Computed values

* cubic titanium manganese rhodium germanide (TiMnRhGe) [F-43m]: LAK theoretical smallest valence-to-conduction band gap at the same k-point 0.797 eV
* BaHgS2 [R-3m]: DFT-HSE06 theoretical smallest valence-to-conduction band gap at the same k-point 3.994 eV
* trigonal Bi2Ge2S5 [P-3m1], +2.4% isotropic strain within the (0001) plane: DFT (LDA) (remark: doubtful: the gap is so narrow that the bands may be crossed or inverted) theoretical smallest valence-to-conduction band gap at the same k-point 0.197 eV
* trigonal MoS2Se6W3 [P3m1], -0.75% isotropic strain within the (0001) plane: HISS theoretical smallest valence-to-conduction band gap at the same k-point 1.187 eV
* hexagonal lutetium fluoride (LuF3) [P63/m]: OFR2 theoretical smallest valence-to-conduction band gap at the same k-point 7.771 eV
* monoclinic Ge3O8Ti [C2/m], same cell size and shape as SnGe3O8: r2SCANh theoretical smallest valence-to-conduction band gap at the same k-point 3.226 eV
* Sn2Pt2S7Te [Cm]: r2SCAN+SOC theoretical smallest valence-to-conduction band gap at the same k-point 1.028 eV
* orthorhombic silver bismuth sulfide (AgBiS) [Pnma]: LAK theoretical smallest valence-to-conduction band gap at the same k-point 0.292 eV
* monoclinic BrCl5Cs2Pb2 [Cm]: evGW0@r2SCAN theoretical smallest valence-to-conduction band gap at the same k-point 5.215 eV
* rhombohedral Cu3S3TaTe [R3m]: DFT-HSE06 theoretical smallest valence-to-conduction band gap at the same k-point 3.156 eV
* RbNbSe3 [Cmc21], +1% biaxial strain in the (001) plane: DFT-HSE06 theoretical smallest valence-to-conduction band gap at the same k-point 0.542 eV, strain-induced change in total energy 0.606 meV per atom, mean in-plane stress (negative in compression) 0.315 GPa
* orthorhombic GeS [Pnma], +4.5% shear strain between [010] and [100]: DFT-HSE06 theoretical smallest valence-to-conduction band gap at the same k-point 1.734 eV [observed: unstrained GeS (Pnma): smallest direct gap = 1.6 eV (single crystal, room-temperature absorption)]
* orthorhombic lead magnesium sulfide (Pb3MgS4) [Pmn21]: vdW-DF-cx theoretical smallest valence-to-conduction band gap at the same k-point 0.873 eV
* trigonal beryllium cadmium telluride (BeCd2Te3) [P3m1], -2.4% isotropic strain within the (0001) plane: DFT-HSE06 theoretical smallest valence-to-conduction band gap at the same k-point 1.760 eV
* Ag2PbSiO4 [I-4], at 16 GPa: rMGGAC theoretical smallest valence-to-conduction band gap at the same k-point 1.754 eV
* orthorhombic B2N4ScY [Pmm2]: DFT-r2SCAN theoretical smallest valence-to-conduction band gap at the same k-point 0.325 eV
* PbZrO3 [R-3], +1.5% uniaxial strain along [0001], other dimensions held: DFT-HSE06 (remark: doubtful: it relaxed to a cell whose proportions differ from the given one's by over 8%) theoretical smallest valence-to-conduction band gap at the same k-point 4.907 eV, hole effective mass m_h* harmonically averaged over directions 0.684 m_e, strain-induced change in total energy 0.287 meV per atom, uniaxial stress σ (positive in tension) 0.079 GPa
* tin mercury selenide (SnHgSe2), 2D form, parallel-stacked bilayer, Se on top of Se: HSE06+D3(BJ) theoretical smallest valence-to-conduction band gap at the same k-point 0.351 eV
* monoclinic lead tin oxide (Pb2Sn3O8) [C2/m], same cell size and shape as Ca2Sn3O8: DFT-r2SCAN theoretical smallest valence-to-conduction band gap at the same k-point 2.666 eV
* hexagonal Na3Sb [P63/mmc], at 8 GPa: DFT-HSE06 theoretical smallest valence-to-conduction band gap at the same k-point 1.765 eV [observed: Na3Sb (hexagonal, P63/mmc): band gap = 1.1 eV (n-type photocathode)]
* trigonal barium strontium tantalum oxide (Ba3SrTa2O9) [P-3m1]: HSE12s theoretical smallest valence-to-conduction band gap at the same k-point 5.303 eV
* stannite Cu2GeS4Zn [I-42m]: HISS theoretical smallest valence-to-conduction band gap at the same k-point 2.374 eV [observed: band gap = 2.25 eV (stannite, 300 K, direct)]
* HgZnSe2 [P-4m2]: N12-SX theoretical smallest valence-to-conduction band gap at the same k-point 0.853 eV
* cubic barium lutetium selenide (BaLu2Se4) [Fd-3m]: DFT-r2SCAN theoretical smallest valence-to-conduction band gap at the same k-point 2.785 eV
* rhombohedral potassium bromide (KBr2) [R-3m]: DD-r2SCANH theoretical smallest valence-to-conduction band gap at the same k-point 3.982 eV
* tetragonal ordered Hg0.6Zn0.4Te [I-4m2], uniaxial [001] strain of +1.2%: DFT-r2SCAN theoretical smallest valence-to-conduction band gap at the same k-point 0.214 eV
* monoclinic strontium bismuth bromide (Sr4BiBr5) [C2/m]: DFT-HSE06 theoretical smallest valence-to-conduction band gap at the same k-point 1.921 eV
* monoclinic BBaCuSe3 [C2/m], pressurized to 4 GPa: r2SCAN+D3(BJ)-ATM+SOC theoretical smallest valence-to-conduction band gap at the same k-point 0.921 eV
* orthorhombic gallium oxide (Ga2O3) [Pbcn], uniaxial strain ∥ [001]: +2%, transverse dimensions constant: DFT-r2SCAN theoretical smallest valence-to-conduction band gap at the same k-point 3.182 eV [observed: unstrained Ga2O3 (β, C2/m): smallest direct gap = 4.9 eV (ARPES)]
* POI3 [Pmn21], +0.5% uniaxial strain along [001]: HSE06+D3 (remark: doubtful: the cell may not be fully relaxed) theoretical smallest valence-to-conduction band gap at the same k-point 3.301 eV, strain-induced change in total energy 0.326 meV per atom
* tetragonal zinc selenide (ZnSe) [P42/mnm]: DFT-HSE06 theoretical smallest valence-to-conduction band gap at the same k-point 2.568 eV [observed: ZnSe (F-43m): band gap = 2.67 eV (300 K, direct)]
* monoclinic BiLaNa2S3Te [Pm], uniaxial [001] strain of +0.5%: DFT-HSE06 theoretical smallest valence-to-conduction band gap at the same k-point 2.676 eV